formula & method & unit cell volume [Å³] \\
\hline
HoAl2 (Fd-3m, Z = 8) & experiment & 476.4 \\
H4C3NOF3 (P21/c, Z = 4, 141 K, diffraction) & experiment & 506.6 \\
CrSi2 (P6222, Z = 3, diffraction) & experiment & 107.5 \\
TmTe (Fm-3m, 8 atoms per cell, diffraction) & experiment & 221.3 \\
AgCl (sodium chloride structure, Fm-3m, Z = 4) & experiment & 170.7 \\
Be2C (cubic, Fm-3m, Z = 4) & experiment & 81.69 \\
C4H2P2OCl4 (P-421m, Z = 2, 193 K, diffraction) & experiment & 510.2 \\
Zn4B6SO12 (I-43m, Z = 2, 100 K, diffraction) & experiment & 445 \\
Cs3As7 (Pbca, 80 atoms per cell, diffraction) & experiment & 2958 \\
Zn (hcp, P63/mmc, 2 atoms per cell) & experiment & 30.66 \\
Ba3CoIr2O9 (P63/mmc, Z = 2, 295 K, synchrotron powder XRD) & experiment & 411.3 \\
MgLa (CsCl type, Pm-3m, 2 atoms per cell) & experiment & 62.57 \\